1. LuOs₃B (space group Pm3̄m, cubic): r²SCAN density 17.38 g cm⁻³, cohesion energy 7.11 eV atom⁻¹, electronic DOS g(EF) 1.109 per eV per atom
2. Zn2MnI6 (space group P2/c): r2SCAN+U+rVV10 density 4.75 g cm⁻³, ΔE vs. competing phases 34 meV atom⁻¹
3. Zn2SiO4 (space group R-3): r²SCAN density 4.26 g cm⁻³, ΔE vs. competing phases -33 meV atom⁻¹, cohesion energy 4.97 eV atom⁻¹ [measured: density = 4 g/cm³ (willemite)]
4. Sr₂MnUO₆ (space group Fm3̄m, cubic): r2SCAN+U density 6.47 g cm⁻³ [measured: Sr2MnUO6 (distorted perovskite, P21/c): density = 6.6 g/cm³ (from lattice constant, X-ray)]
5. CsTlY2Se4 (space group P2/m): r2SCAN+rVV10 density 5.68 g cm⁻³, cohesion energy 4.64 eV atom⁻¹
6. BeB₂C₂ (space group Pmc2₁, orthorhombic): r²SCAN density 2.29 g cm⁻³, cohesion energy 6.42 eV atom⁻¹
7. Ti6NbC (space group P-3m1): r²SCAN density 5.07 g cm⁻³, ΔE vs. competing phases 98 meV atom⁻¹, cohesion energy 5.45 eV atom⁻¹, electronic DOS g(EF) 1.05 per eV per atom
8. NaSnTeI (space group P4/nmm, tetragonal): r2SCAN+rVV10 density 5.06 g cm⁻³, ΔE vs. competing phases 19 meV atom⁻¹, cohesion energy 3.00 eV atom⁻¹
9. YMnAs2 (space group R-3m): r²SCAN density 5.75 g cm⁻³, cohesion energy 4.22 eV atom⁻¹
10. ScNiB2 (space group Pnma): r²SCAN density 5.09 g cm⁻³, ΔE vs. competing phases 70 meV atom⁻¹, cohesion energy 5.93 eV atom⁻¹, electronic DOS g(EF) 0.37 per eV per atom
11. BeO (space group Cmc2₁, orthorhombic): r²SCAN density 3.00 g cm⁻³, ΔE vs. competing phases 10 meV atom⁻¹, cohesion energy 6.29 eV atom⁻¹ [measured: BeO (P63mc): cohesive energy = 6.089 eV per atom (atomization energy of the solid); BeO (α, P63mc): density = 3.01 g/cm³]
12. PbBiO₂F (space group P4/nmm, tetragonal): optB86b-vdW density 9.00 g cm⁻³
13. HfN (space group P6₃/mmc, hexagonal): r2SCAN+rVV10 density 13.86 g cm⁻³, cohesion energy 7.70 eV atom⁻¹, electronic DOS g(EF) 0.22 per eV per atom [measured: HfN (NaCl type, Fm-3m): cohesive energy = 7.99 eV per atom; HfN (cubic, Fm-3m): density = 13.94 g/cm³ (theoretical (X-ray) density)]
14. Sr3Zn5Al (space group P-62m): r²SCAN density 4.48 g cm⁻³, ΔE vs. competing phases 17 meV atom⁻¹, cohesion energy 2.06 eV atom⁻¹, electronic DOS g(EF) 0.57 per eV per atom
15. delafossite CuAlO₂ (space group R3̄m, rhombohedral): r²SCAN density 5.14 g cm⁻³, ΔE vs. competing phases -27 meV atom⁻¹, cohesion energy 5.58 eV atom⁻¹ [measured: density = 5.104 g/cm³ (rhombohedral, X-ray)]
16. ZnSO2 (space group I-42d): GGA-PBE density 3.45 g cm⁻³, ΔE vs. competing phases 51 meV atom⁻¹, cohesion energy 3.82 eV atom⁻¹
17. HfIrGe (space group P-62m): r²SCAN density 14.99 g cm⁻³, ΔE vs. competing phases 9 meV atom⁻¹, cohesion energy 6.67 eV atom⁻¹, electronic DOS g(EF) 0.52 per eV per atom
18. MnCr₂VSe₆ (space group R3̄, rhombohedral): r²SCAN density 5.41 g cm⁻³, ΔE vs. competing phases 34 meV atom⁻¹, cohesion energy 3.86 eV atom⁻¹, electronic DOS g(EF) 0.38 per eV per atom
19. CaPt₃Be₂ (space group P6/mmm, hexagonal): r²SCAN density 11.89 g cm⁻³, cohesion energy 5.39 eV atom⁻¹, electronic DOS g(EF) 0.28 per eV per atom
20. orthorhombic SrSnO3 (space group Pnma): GGA-PBE density 6.15 g cm⁻³, ΔE vs. competing phases -10 meV atom⁻¹, cohesion energy 5.03 eV atom⁻¹ [measured: density = 6.56 g/cm³ (orthorhombic, powder, X-ray density)]
21. RbAgTe (space group P6₃/mmc, hexagonal): GGA-PBE density 4.96 g cm⁻³, ΔE vs. competing phases -62 meV atom⁻¹, cohesion energy 2.57 eV atom⁻¹
22. Fe2HF7 (space group I41md): r2SCAN+U density 2.94 g cm⁻³, ΔE vs. competing phases 49 meV atom⁻¹
23. ZrO₂ (space group P3̄m1, trigonal): r2SCAN+D4 density 4.76 g cm⁻³, ΔE vs. competing phases 302 meV atom⁻¹ [measured: ZrO2 (phase not stated): density = 5.68 g/cm³ (powder, 298 K)]
24. LiGaSiO₄ (space group I2₁2₁2₁, orthorhombic): r²SCAN density 3.80 g cm⁻³, cohesion energy 5.47 eV atom⁻¹
25. Sr₃OI₃Cl (space group P1̄, triclinic): r2SCAN+rVV10 density 4.56 g cm⁻³, ΔE vs. competing phases 34 meV atom⁻¹, cohesion energy 4.21 eV atom⁻¹
26. NbSb2 (space group C2/m): GGA-PBEsol density 8.405 g cm⁻³, average distance from each atom to its closest neighbor 2.840 Å, lattice constant a 10.23 Å, lattice parameter b 3.614 Å, c lattice constant 8.307 Å, conventional unit cell angle β 120.0 deg [measured: density = 8.22 g/cm³ (monoclinic), a = 10.233, b = 3.63, c = 8.329 Å (powder X-ray diffraction, on the paper's own axes)]
27. BaGdCuTe₃ (space group Cmcm, orthorhombic): r²SCAN density 6.42 g cm⁻³, cohesion energy 4.26 eV atom⁻¹
28. rock-salt YSb: r²SCAN density 5.85 g cm⁻³, ΔE vs. competing phases -307 meV atom⁻¹, cohesion energy 4.73 eV atom⁻¹, electronic DOS g(EF) 0.11 per eV per atom [measured: density = 5.97 g/cm³ (298 K), cohesive energy = 911 kJ/mol, or 4.72 eV per atom (heats of formation)]
29. Ga₃AsP₂ (space group P3m1, trigonal): r²SCAN density 4.55 g cm⁻³, ΔE vs. competing phases 9 meV atom⁻¹, cohesion energy 3.52 eV atom⁻¹
30. RbTlI₂ (space group P4/mmm, tetragonal): r2SCAN+rVV10 density 5.00 g cm⁻³, ΔE vs. competing phases 17 meV atom⁻¹, cohesion energy 2.72 eV atom⁻¹
31. YNbN₂ (space group Cm, monoclinic): GGA-PBE density 7.00 g cm⁻³, ΔE vs. competing phases 48 meV atom⁻¹, cohesion energy 6.80 eV atom⁻¹, electronic DOS g(EF) 0.12 per eV per atom
32. NaTaO₃ (space group R3c, rhombohedral): r²SCAN density 7.07 g cm⁻³, ΔE vs. competing phases -53 meV atom⁻¹, cohesion energy 6.41 eV atom⁻¹ [measured: NaTaO3 (Pnma): density = 7.127 g/cm³ (single crystal)]